We ran r²SCAN on KCaF3 in Pm-3m (remark: without LO-TO splitting) and found that its highest optical phonon frequency at Γ is 455 cm^-1.

When TaZr2C2N in P-3m1, no. 164 is calculated with PBEsol (remark: without LO-TO splitting), the highest optical phonon frequency at Γ is 643 cm^-1.

When antiperovskite InTi3C in Pm-3m, no. 221 is calculated with PET-OMAD-S (machine-learned potential) (remark: without LO-TO splitting), the highest optical phonon frequency at Γ is 653 cm^-1.

We ran r²SCAN on GaCsO2 in Cmmm, no. 65 (remark: without LO-TO splitting) and found that its highest optical phonon frequency at Γ is 870 cm^-1.

We ran PET-MAD-S 1.6 (machine-learned potential) on MoZr2N in P6_3/mmc, no. 194 (remark: without LO-TO splitting) and found that its highest optical phonon frequency at Γ is 470 cm^-1.

When InAuPdSb in P3m1, no. 156 is calculated with PBEsol (remark: without LO-TO splitting), the highest optical phonon frequency at Γ is 183 cm^-1.

We ran rev-vdW-DF2 on AuCu3-type Pd3La (remark: without LO-TO splitting) and found that its highest optical phonon frequency at Γ is 157 cm^-1.

We ran LDA on cubic BAs in F-43m (remark: without LO-TO splitting) and found that its highest optical phonon frequency at Γ is 702 cm^-1. In experiments on it, the highest zone-centre phonon is 697.7 cm⁻¹ (zinc blende, single crystal, Raman spectroscopy).

When rock-salt HfC is calculated with PBE (remark: without LO-TO splitting), the highest optical phonon frequency at Γ is 425 cm^-1.

We ran PBEsol on CsCl-type YRh (remark: without LO-TO splitting) and found that its highest optical phonon frequency at Γ is 146 cm^-1.

We ran EAM (force field) on gamma AlTi (at 20 gigapascals) (remark: without LO-TO splitting) and found that its highest optical phonon frequency at Γ is 380 cm^-1.

We ran PET-MAD-S 1.6 (machine-learned potential) on Mo3Ti in Cmmm, no. 65 (remark: without LO-TO splitting) and found that its highest optical phonon frequency at Γ is 237 cm^-1.

We ran PBEsol on Hg2ZnTe3 in I-4m2 (remark: without LO-TO splitting) and found that its highest optical phonon frequency at Γ is 169 cm^-1.

When alpha-MoB2 (at 10 gigapascals) is calculated with PBE (remark: without LO-TO splitting), the highest optical phonon frequency at Γ is 861 cm^-1.

We ran PBEsol on half-Heusler AlLiSi (at 2.5 gigapascals) (remark: without LO-TO splitting) and found that its highest optical phonon frequency at Γ is 392 cm^-1.

We ran PBEsol on L12 Al3Sc (at 5 gigapascals) (remark: without LO-TO splitting) and found that its highest optical phonon frequency at Γ is 365 cm^-1.

When KSb2(PO4)(SO4)2 in P-1 is calculated with r²SCAN (remark: without LO-TO splitting), the highest optical phonon frequency at Γ is 1271 cm^-1.

We ran MACE-MPA-0 (machine-learned potential) on Ag3Ta in Pm-3m, no. 221 (remark: without LO-TO splitting) and found that its highest optical phonon frequency at Γ is 134 cm^-1.

When rock-salt LaTe in Fm-3m is calculated with PBE (remark: without LO-TO splitting), the highest optical phonon frequency at Γ is 144 cm^-1.

We ran PBEsol on VWHfC2 in R3m, no. 160 (remark: without LO-TO splitting) and found that its highest optical phonon frequency at Γ is 678 cm^-1.

We ran r²SCAN on WTiLi2O6 in Pc, no. 7 (remark: without LO-TO splitting) and found that its highest optical phonon frequency at Γ is 865 cm^-1.

When Ga2BaH2 in P-3m1, no. 164 is calculated with MACE-MPA-0 (machine-learned potential) (remark: without LO-TO splitting), the highest optical phonon frequency at Γ is 1334 cm^-1.

We ran PET-OMAD-S (machine-learned potential) on YPtP in F-43m (remark: without LO-TO splitting) and found that its highest optical phonon frequency at Γ is 224 cm^-1.

When CsCl-type CdAg (at 3 gigapascals) is calculated with WC (remark: without LO-TO splitting), the highest optical phonon frequency at Γ is 148 cm^-1.